DFT results

formula & space group & system & method & result & measured \\
\hline
MgZn2S2Te & Imm2 & Cu substituting for Mg, 1 in 5 & PBEsol & calculated width of the largest electronic gap close to E$_F$ 0.733 eV; calculated E$_{LUMO}$ − E$_{HOMO}$ 0.000 eV & - \\
NaSr2InBr6 & R3 & neutral Sr vacancy (site 1 of 2), 30-atom cell & DD-RSH-CAM & calculated width of the largest electronic gap close to E$_F$ 4.042 eV; calculated E$_{LUMO}$ − E$_{HOMO}$ 4.042 eV & - \\
gold(I) chloride (AuCl) & I4$_1$/amd, tetragonal & - & evGW0@r2SCAN & calculated width of the largest electronic gap close to E$_F$ 3.659 eV; calculated E$_{LUMO}$ − E$_{HOMO}$ 3.659 eV & - \\
LiBaAlF$_6$ & P312, trigonal & neutral Ne interstitial, 27-atom host supercell & TASK & calculated width of the largest electronic gap close to E$_F$ 10.79 eV; calculated E$_{LUMO}$ − E$_{HOMO}$ 10.79 eV & - \\
Mg2Cd3S4Se & R3m & - & HSE06 & calculated width of the largest electronic gap close to E$_F$ 2.119 eV; calculated E$_{LUMO}$ − E$_{HOMO}$ 2.119 eV & - \\
In$_3$SeF$_7$ & - & O-for-F substitution (site 1 of 3) in a sheet, 1/21 substitution & r2SCAN & calculated width of the largest electronic gap close to E$_F$ 3.390 eV; calculated E$_{LUMO}$ − E$_{HOMO}$ 0.000 eV & - \\
Ba$_3$SiO & Pnma, orthorhombic & - & HSE06 & calculated width of the largest electronic gap close to E$_F$ 0.701 eV; calculated E$_{LUMO}$ − E$_{HOMO}$ 0.701 eV & band gap = 0.62 eV (orthorhombic inverse perovskite, ceramic, 300 K, diffuse reflectance) \\
Ca$_2$Mn$_2$O$_2$SSe & P1, triclinic & - & LC-ωPBE & calculated width of the largest electronic gap close to E$_F$ 8.185 eV; calculated E$_{LUMO}$ − E$_{HOMO}$ 8.185 eV; largest on-site spin moment 4.113 Bohr magnetons & - \\